First-principles data

| Compound | Symmetry | System | Theory | Remark | Result | expt. |
|---|---|---|---|---|---|---|
| Ba2AgCuS2F2 | P-4m2 | electrons | HSE06 + spin-orbit coupling | - | Seebeck coefficient (1e+18 cm⁻³ doping, 300 K) -371 μV/K; Seebeck coefficient (1e+19 cm⁻³ doping, 300 K) -184 μV/K; Seebeck coefficient (1e+20 cm⁻³ doping, 300 K) -55 μV/K | - |
| CuSrF4 | I4/mcm | - | r²SCAN | - | shear modulus 28 GPa; Young's modulus 74 GPa | - |
| MgIn2Te4 | I-4 | at 600 K | r2SCAN+rVV10 | - | κ_lat (a axis) 1.2 W/m·K; lattice contribution to the b-axis thermal conductivity 1.2 W/m·K; lattice thermal conductivity along the c axis 1.5 W/m·K | - |
| Al8CuRhW2 | P312 | - | GGA-PBEsol | - | lowest q = 0 optical phonon frequency ν_opt (minus sign if imaginary) 96.10 cm-1; e-ph resistivity at 300 K (I ∥ ab) 92.23 uOhm cm; phonon resistivity ρph parallel to c at T = 300 K 95.93 uOhm cm; λ 0.583; electron mean free path at 300 K 3.980 nm | - |
| TcPbO4 | P2_1/c | - | r²SCAN | - | ρλ along the worst axis 202 ×10⁻¹⁶ Ω m²; degree of transport spin polarisation 100 % | - |
| Zn2Cu4SiGeS8 | Amm2 | - | HSE | - | ΔH_mix relative to Cu2ZnGeS4 (I-42m) and Cu2ZnSiS4 (I-42m) 1.182 meV atom⁻¹ | - |
| ZrLa2N2Te2 | I4/mmm | - | r²SCAN | - | electron band mass 0.36 m_0 | - |
| (02-1)-oriented ZrHg3Mg8S12 surface | P1 | - | r²SCAN | - | surface energy γ 0.5 J/m^2 | - |
| TiZr2S4 | C2/m | - | r²SCAN | - | EFG Vzz (Zr) -5.15 ×10²¹ V/m²; electric field gradient asymmetry η at the zirconium nucleus 0.11; abs(CQ) for Zr 21.9 MHz; highest nuclear quadrupole resonance frequency of zirconium 6.56 MHz; EFG Vzz (Ti) -4.84 ×10²¹ V/m²; electric field gradient asymmetry η at the titanium nucleus 0.85 | - |
| Pt4Ca2P3 | I-4m2 | - | r²SCAN | - | calculated band gap in the presence of spin-orbit coupling 0.00 eV | - |
| C2/c Ta2O5(100) on P41212 SiO2(101) | - | - | r2SCAN+rVV10 | - | shortest film–substrate distance 1.62 angstrom | - |
| Sc6Mg2O | Fm-3m | - | r²SCAN | - | unit-cell parameter a 9.105 angstrom; calculated density 2.942 g/cm³; avg. NN distance rNN 2.454 angstrom | - |
| In4PbP4Se | R3m | constrained to the CdIn4P4Se lattice | GGA-PBEsol | - | calculated minimum vertical band gap 0.607 eV | - |
| Rh7Sc4Ge6 | Im-3m | - | r²SCAN | - | mean onsite force constant of the scandium atoms 91 N/m; mean onsite force constant of the rhodium atoms 190 N/m; mean onsite force constant of the germanium atoms 170 N/m | - |
| K3Ta2AsS11 | Cc | - | RPBE | it relaxed far from the starting structure | mean atomic volume 32 Å3/atom | volume = 24.22 Å³/atom (100 K, diffraction) |
| Ba2AuAs | Fm-3m | - | PBEsol on HSE06 bands + spin-orbit coupling | - | one-third of the trace of the electron mobility tensor at 300 K 408.0 cm²/(V s); Tr(μh)/3 at T = 300 K 110.4 cm²/(V s) | - |
| silicon(111) on top of BaAu2P4(011) | - | - | r2SCAN+rVV10 with HSE06 band edges | - | hole barrier from Si into BaAu2P4 -0.0807 eV; electron barrier from BaAu2P4 into Si 0.268 eV | - |
| ordered Ga0.75Al0.25P | P-43m | conduction electrons | HSE06 + spin-orbit coupling | - | peak relaxation-time-normalized power factor at 600 K with S at least 100 μV K⁻¹ in absolute value 39 ×10¹⁰ W/(m K² s) | - |
| Bi2MgSe4 | R-3m | holes | HSE06 + spin-orbit coupling | - | Seebeck coefficient (1e+18 cm⁻³ doping, 600 K) 456 μV/K; Seebeck coefficient (1e+19 cm⁻³ doping, 600 K) 284 μV/K; Seebeck coefficient (1e+20 cm⁻³ doping, 600 K) 127 μV/K | - |
| (100)-oriented InAuBa2O4 surface | P4/mmm | - | r2SCAN+rVV10 | - | surface ionization potential (semilocal DFT) 3.02 eV; semilocal electron affinity χ = E_vac − EC 1.06 eV | - |
| MgH2P2O6·4H2O | P-1 | - | r2SCAN+rVV10 | - | elastic stiffness C45 -3.7 GPa; elastic stiffness C46 -3.2 GPa; elastic stiffness C56 3.9 GPa | - |
| (10-10)-oriented AuMg3 surface | P6_3/mmc | Mg2Au-terminated, with Mg2Au beneath and, on the other side, terminated by 2 Mg, with Mg2Au beneath | r²SCAN | - | mean surface energy γ 1.05 J/m^2; mean surface stress (fxx + fyy)/2 (tension positive) 0.8 N/m | - |
| VSiTe | P4/nmm | - | r2SCAN + spin-orbit coupling | - | μ_orb of V (spins ∥ [1 −1 0]) -0.008 μ_B | - |
| Ir3Zr2Ca | P4/mmm | - | r²SCAN | - | unscreened free-electron (Drude) plasma energy 4.51 eV; minimum principal-axis bare plasma energy ħω_p,min 3.71 eV; lowest plasmon excitation energy 11.95 eV; LSPR quality factor −ε′/ε″ (λ = 633 nm) 0.26; solar absorptivity of the opaque material 43 %; luminous transmittance of a 10 nm thick film 38 % | - |
| SrBaSiO4 | P2_12_12_1 | - | r2SCAN + spin-orbit coupling | - | spin-splitting energy ΔE (VB) 4 meV; CB spin splitting 0.00 meV | - |
| TaMoGe2Si2 | Amm2 | - | PET-MAD-S 1.6 (machine-learned potential) | - | lowest q = 0 optical phonon frequency ν_opt (minus sign if imaginary) 141.5 cm-1 | - |
| DyTlP2Se6 | P2_1 | - | r2SCAN+rVV10 | 4f levels left out | energy above the hull (EAH) 0.0 meV atom⁻¹; calculated density 5.81 g/cm³; formation energy with SOC -0.748 eV per atom | - |
| SnCdRbCs | P2_1/m | - | r²SCAN | - | Sn 5s electron count per atom (filled states) 1.7; occupied Sn 5s band center relative to the valence band maximum -6.23 eV; Sn 5p electron count per atom (filled states) 3.9; occupied Sn 5p band center relative to the valence band maximum -0.92 eV | - |
| TiCrNaS4 | Cm | - | r2SCAN shifted to the HSE06 gap | - | long-wavelength index of refraction 2.96; ion-clamped dielectric constant 8.76; 589 nm refractive index 2.95; long-wavelength Δn 0.771; optical birefringence at 589 nm 1.517; direct absorption edge (α = 1 μm⁻¹) 1.21 eV | - |
| InAgPdBa | R3m | - | r²SCAN | - | real part ε1 of the complex permittivity for 633 nm light -4.2; imaginary part of the dielectric function at 633 nm 6.3 | - |
| HfTe | P-6m2 | - | r²SCAN | - | shear modulus 61 GPa; Young's modulus 154 GPa | - |
| TaHfGe | Ima2 | - | r2SCAN-L | - | formation energy -0.4 eV per atom | - |